First-principles data

We ran r2SCAN on PrMn4Al8 (I4/mmm) and found that its largest local spin moment inside an atomic sphere, neglecting 4f moments is 2.89 μ_B and its energy by which the best altermagnetic configuration is favored over the best non-altermagnetic one is -56 meV per magnetic atom.
When amorphous Ge34Te42Se24 is calculated with r²SCAN+rVV10 (remark: a learned potential made the glass; this method failed its lab check; its conductivities tend to be low), the Allen–Feldman thermal conductivity κAF at T = 600 K is 0.136 W/(m·K).
When C10H12N6O2 (P21/c) is calculated with r²SCAN+rVV10, the second-order elastic constant C44 is 13.8 GPa, the second-order elastic constant C55 is 6.2 GPa, the second-order elastic constant C66 is 3.0 GPa, the second-order elastic constant C15 is -0.8 GPa, the second-order elastic constant C25 is -3.0 GPa and the second-order elastic constant C35 is 0.3 GPa.
When ThZr2O6 (C2/m) is calculated with r2SCAN, the formation enthalpy is -3.8 eV atom⁻¹.
When Ag2AlBO4 (I-4) (at 600 K) is calculated with r2SCAN, the lattice thermal conductivity (kL) is 1.6 W/(m·K), the κ_lat without phonon-isotope scattering is 1.7 W/(m·K), the κ_lat (grain size 100 nm) is 1.6 W/(m·K), the phononic thermal diffusivity is 0.49 mm²/s, the CV is 3.39 MJ/(m³ K) and the anharmonic phonon linewidth as a percentage of phonon frequency (weighted by heat capacity) is 7.6.
When ScZrAsP (No. 123) is calculated with r2SCAN, the bare plasma frequency ωpl is 5.12 eV, the RMS Fermi velocity is 7.54 ×10⁵ m/s, the ρ·λ is 14.6 ×10⁻¹⁶ Ω m², the minimum unscreened plasma frequency is 5.04 eV, the ħω_p (max) is 5.26 eV and the ρλ along the most favorable axis is 13.7 ×10⁻¹⁶ Ω m².
We ran r²SCAN+U+rVV10 on the (001) surface of Cs2Y2Ti3O10 (P-1) and found that its surface energy γ is 0.2 J/m2.
When F as an interstitial at the interface of NiSi2(111) on Si(111), type B (1.95×10¹⁴ per cm²) is calculated with HSE06 (remark: another sort of site lies lower; an idealized interface; the same calculation in r2SCAN failed its lab check), the segregation energy from bulk Si is -0.80 eV, the E(solute at interface) − E(solute in bulk NiSi2) is -2.06 eV, the partition energy in NiSi2 relative to Si is 1.26 eV and the change in n-type Schottky barrier height (doped − undoped) is -0.62 eV.
When the (100) surface plane of B2AsP (No. 115) is calculated with r²SCAN+rVV10, the surface energy γ is 2.0 J/m2.
When RhPdCuAl (No. 216) (+1% biaxial strain in the (111) plane) is calculated with PET-OMAD-S (machine-learned potential), the min. optical phonon freq. at Γ (imag. as negative) is 163.4 cm-1.
We ran r²SCAN+U on spinel Li2NiMn3O8 and found that its μ0M is 0.60 T. Experiment gives it a saturation moment per atom of 0.4571 μB (cation-ordered cubic spinel, powder, 2 K, VSM magnetization isotherm).
When TcP3 (No. 62) is calculated with r2SCAN, the principal component of the electric field gradient at the technetium site is 17.1 ×10²¹ V/m², the Tc-site field-gradient asymmetry parameter is 0.55, the magnitude of the Tc quadrupole coupling constant is 53.4 MHz and the highest Tc NQR frequency is 8.67 MHz.
We ran r²SCAN with HSE06 band edges on In substituting for Cd in Cd2GeSiP4 (No. 82) (site 2a at 0 0 0, in the growth that favours it most) and found that its formation energy at the VBM for charge state +1 is -0.76 eV, its formation energy at the VBM for charge state 0 is 1.29 eV and its formation energy at the VBM for charge state -3 is 8.20 eV.
We ran HSE06 on Al3Ga2Sb2As3 (Cm) (+1% biaxial strain in the (001) plane, other dimensions held) and found that its min. optical phonon freq. at Γ (imag. as negative) is 58.57 cm-1.
We ran r2SCAN on MoPdPt (No. 44) and found that its second-order elastic constant C44 is 168 GPa, its second-order elastic constant C55 is 80.5 GPa and its second-order elastic constant C66 is 159 GPa.
We ran r²SCAN with hybrid band edges on amorphous Ti0.6Ga0.4O1.8 on a GaN substrate (remark: a learned potential made the glass; this method failed a lab check: barrier for electrons) and found that its CBO (insulator − the semiconductor) is 1.037 eV.